| compound | space group | case | theory | remark | result | experiment |
|---|---|---|---|---|---|---|
| La2FeAlO6 | No. 87 | +3% equibiaxial strain in (001), other strain components zero | PBEsol+U | not the ground state | magnetization M 0.5 μB/atom | - |
| zinc-blende CdSe | - | - | GGA-PBEsol | - | polycrystalline longitudinal sound velocity 3.599 km s⁻¹; transverse acoustic velocity vT in polycrystalline form 1.650 km s⁻¹; Debye temperature from elastic constants 181.7 K | CdSe (P63mc): longitudinal speed of sound = 3.86 km/s (single crystal, 300 K, piezoelectrically active mode), Debye temperature = 180 K; CdSe (hexagonal, class 6mm, P63mc): transverse speed of sound = 1540 m/s (piezoelectrically stiffened shear mode v4D) |
| CeU2O6 | No. 164 | - | r²SCAN+U | - | magnitude of ms(Ce) with SOC 0.60 μB; magnitude of ms(U) with SOC 1.37 μB; total spin moment M_spin with spin–orbit coupling (SOC) 3.79 μB per formula unit | - |
| Ba3In2Sn7 | No. 166 | - | r²SCAN | - | unscreened Drude ħω_p 3.29 eV; lowest of the three principal unscreened plasma energies 3.22 eV; lowest-energy plasmon 11.15 eV; localised surface plasmon Q factor (−ε1/ε2) for 633 nm light 0.78; solar absorptance at zero transmittance 27 %; VLT (10 nm film) 23 % | - |
| kappa-Ga2O3 | No. 33 | - | r²SCAN shifted to the HSE06 gap | - | long-wavelength limit of the optical refractive index n∞ 1.89; clamped-ion dielectric permittivity ε(∞) 3.56; RI at 589 nm 1.92; Δn (long-wavelength limit) 0.024; double refraction for 589 nm light 0.023; νd 44 | Ga2O3 (C2/m): electronic permittivity = 3.7 (from n squared); Ga2O3 (Pna21): refractive index = 1.98 (film, 273 nm, at 633 nm, spectroscopic ellipsometry) |
| AgMnCl4 | No. 15 | - | r²SCAN+U+rVV10 | - | average electron effective mass 5.60 m_e | - |
| TiB | No. 62 | - | WC | - | density of electronic states g(E) within roughly 0.4 eV on either side of the Fermi level 0.555 states/eV per atom | - |
| Ga2Al2P3Sb | No. 156 | - | GFN1-xTB (tight binding) | - | lowest Γ-point phonon frequency excluding acoustic modes (imaginary reported as negative) 25.86 cm-1 | - |
| LiSe8 | No. 12 | - | HSE06+D3(BJ) | - | cell volume per atom 24 A^3/atom | - |
| Ag3BiS3 | No. 161 | - | r²SCAN | - | frequency of the strongest IR mode 227 cm-1; IIR of the strongest band 499 km/mol; total IR intensity 1399 km/mol; highest polar longitudinal optical phonon frequency 307 cm-1 | - |
| SrNiO3 | No. 186 | - | r²SCAN and r²SCAN+U | signs depend on the cell's orientation | Pockels tensor component r33 (electronic part) 0.08 pm/V; Pockels tensor component r13 (electronic part) 0.32 pm/V; Pockels tensor component r51 (electronic part) 0.18 pm/V | - |
| MoTe4Br | P-1 | - | HSE06 + spin-orbit coupling | - | intrinsic Seebeck coefficient along the direction of highest electrical conductivity at 600 K -719 μV/K; intrinsic Seebeck coefficient along the direction of highest electrical conductivity at 900 K -561 μV/K; S (undoped, second-best conducting axis, 600 K) -221 μV/K; S (undoped, second-best conducting axis, 900 K) -184 μV/K; intrinsic S at T = 900 K along the principal axis with the smallest σ 118 μV/K | - |
| LaNi2Sn2 | I4/mmm | - | r²SCAN | - | Fermi-level density of states g(EF) in the presence of SOC 0.75 per eV per atom | - |
| La4Ni2Cu5 | No. 10 | - | r²SCAN | - | plasma energy 3.28 eV; root-mean-square Fermi velocity 3.59 ×10⁵ m/s; λ × ρ0 17.4 ×10⁻¹⁶ Ω m²; ωp,min 2.98 eV; ωp,max 3.47 eV; ρ0λ along the best axis 15.9 ×10⁻¹⁶ Ω m² | - |
| MgZnMn2O6 | No. 146 | T/K = 300 | r²SCAN+U | - | single-grain lattice thermal conductivity κl (a axis, 100 nm grain) 6.8 W m⁻¹ K⁻¹; b-axis κph within one 100 nm crystallite 6.8 W m⁻¹ K⁻¹; κL along c in a single 100 nm grain 4.4 W m⁻¹ K⁻¹ | - |
| BaRuGa2Al | No. 123 | - | r²SCAN | - | plasma energy 2.93 eV; root-mean-square Fermi velocity 3.81 ×10⁵ m/s; λ × ρ0 23.6 ×10⁻¹⁶ Ω m²; ωp,min 2.89 eV; ωp,max 3.01 eV; ρ0λ along the best axis 22.7 ×10⁻¹⁶ Ω m² | - |
| SrRh2SiGe | No. 42 | I4mm ordering | r²SCAN | - | unit-cell edge length a 5.869 Å; b-axis length 5.871 Å; c-axis lattice parameter 10.74 Å; volumetric mass density 7.073 g/cm^3; mean distance to the closest neighbouring atom 2.563 Å | - |
| LaCu2Al | No. 166 | - | r²SCAN | - | EFG tensor eigenvalue Vzz for La -8.58 ×10²¹ V/m²; electric field gradient asymmetry η at the lanthanum nucleus 0.00; unsigned quadrupole coupling constant (QCC) of La 42.7 MHz; La NQR frequency ν_NQR (highest line) 9.16 MHz; EFG tensor eigenvalue Vzz for Cu 6.92 ×10²¹ V/m²; electric field gradient asymmetry η at the copper nucleus 0.00 | - |
| AgRbK2OI2 | I4mm | - | GGA-PBEsol | - | E_f -1.1 eV atom⁻¹ | - |
| HfNi6Ga6 | No. 71 | - | r²SCAN | - | resistivity × MFP, worst axis 23.0 ×10⁻¹⁶ Ω m²; spin polarization P of the electric current 0.0 % | - |
| Zr8Co2Pd | No. 12 | - | r²SCAN | - | EFG tensor eigenvalue Vzz for Co 5.29 ×10²¹ V/m²; electric field gradient asymmetry η at the cobalt nucleus 0.68; unsigned quadrupole coupling constant (QCC) of Co 53.7 MHz; Co NQR frequency ν_NQR (highest line) 10.9 MHz; EFG tensor eigenvalue Vzz for Pd -6.01 ×10²¹ V/m²; electric field gradient asymmetry η at the palladium nucleus 0.50 | - |
| BaMnO2Br | Cmcm | - | r²SCAN+U | - | average electron effective mass 2.60 m_e | - |
| HfTi2C | R-3m | - | r²SCAN | - | average QTAIM charge of Hf -0.54 e; average QTAIM charge of Ti 1.30 e; average QTAIM charge of C -2.06 e | - |
| In4Ga3As6Sb | No. 160 | - | GGA-PBEsol | - | cell volume per atom 27 A^3/atom | - |